{"formula": "NaAsTe2", "sg": "C2", "xc": "r²SCAN+rVV10", "formation energy [eV per atom]": -0.42}
{"formula": "BaSi2O2N2", "sg": "Cmc21", "xc": "r²SCAN", "formation energy [eV per atom]": -2.29}
{"formula": "hafnium titanate", "sg": "Pnc2", "xc": "r²SCAN", "formation energy [eV per atom]": -3.54, "lab value": "HfTiO4 (orthorhombic alpha-PbO2 type, disordered, Pbcn): formation enthalpy -2034 kJ/mol (powder, 298 K, oxide-melt solution calorimetry with tabulated oxide enthalpies)"}
{"formula": "TaSbNb2C2S2", "sg": "Pmn21", "case": "2 + 2 superlattice", "xc": "SevenNet-0 (machine-learned potential)", "formation energy [eV per atom]": -0.21}